DFT results

## NaNO [P21/c]
r2SCAN meta-GGA results
bulk modulus: 45 GPa

## La3Ga2Ge2 [C2/m]
r2SCAN meta-GGA results
bulk modulus: 67 GPa

## HfNiCu [Cmcm]
r2SCAN meta-GGA results
bulk modulus: 169 GPa

## triclinic LuMoO$_4$ [#2]
r2SCAN meta-GGA results
bulk modulus: 112 GPa

## Ca2Ir5Ga4 [Fmmm]
r2SCAN meta-GGA results
bulk modulus: 136 GPa

## rhombohedral Sc$_2$SeTe [#166]
MACE-MPA-0 (machine-learned potential) results
bulk modulus: 64 GPa

## monoclinic Sr$_2$MgPb$_3$ [#8]
DFT (PBEsol) results
bulk modulus: 33 GPa

## WNi2 [Immm]
r2SCAN meta-GGA results
bulk modulus: 277 GPa

## CoPt3 [Pm-3m]
r²SCANh results
bulk modulus: 240 GPa

## scheelite-type BaWO$_4$ [#88]
vdW-DF-cx results
bulk modulus: 62 GPa
experimental value: bulk modulus 57 GPa (scheelite, powder x-ray diffraction under pressure)

## rhombohedral Ta$_2$PtAl$_3$ [#166]
EAM (force field) results
remark: doubtful: it relaxed to a cell whose proportions differ from the given one's by over 8%
bulk modulus: 133 GPa

## SbSeS5 [P1]
r²SCAN+rVV10 results
bulk modulus: 9 GPa

## trigonal BaGe$_2$Si$_2$ [#164]
PET-OMat-S (machine-learned potential) results
bulk modulus: 44 GPa

## Sc8PSe3S3 [R-3m]
r2SCAN meta-GGA results
bulk modulus: 86 GPa

## cubic Ba$_{12}$Ag$_6$In [#204]
r2SCAN meta-GGA results
bulk modulus: 15 GPa

## cubic NaAuSn$_2$Cl$_6$ [#205]
r2SCAN meta-GGA results
bulk modulus: 9 GPa

## Y3Mg3RhPtCu [P-6]
r2SCAN meta-GGA results
bulk modulus: 80 GPa

## Ti3AlC2 [P63/mmc]
PBE0 results
bulk modulus: 180 GPa
experimental value: bulk modulus 165 GPa (sound velocities)

## monoclinic TiSnF$_6$ [#15]
r2SCAN meta-GGA results
bulk modulus: 16 GPa

## orthorhombic PbBi$_2$S$_4$ [#62]
r²SCAN, Reuss's bound, as under hydrostatic pressure results
bulk modulus: 30 GPa
experimental value: bulk modulus 43.9 GPa (galenobismutite, single crystal, single-crystal X-ray diffraction)

## Tl8Al [I4/mmm]
r2SCAN meta-GGA results
bulk modulus: 33 GPa

## Gd2Mo3O12 [Pba2]
r2SCAN meta-GGA results
bulk modulus: 43 GPa

## tetragonal Fe$_4$Be$_3$Si [#140]
DFT (PBEsol) results
bulk modulus: 187 GPa

## cubic Ca$_6$InGaO$_2$ [#225]
SOGGA11 results
bulk modulus: 40 GPa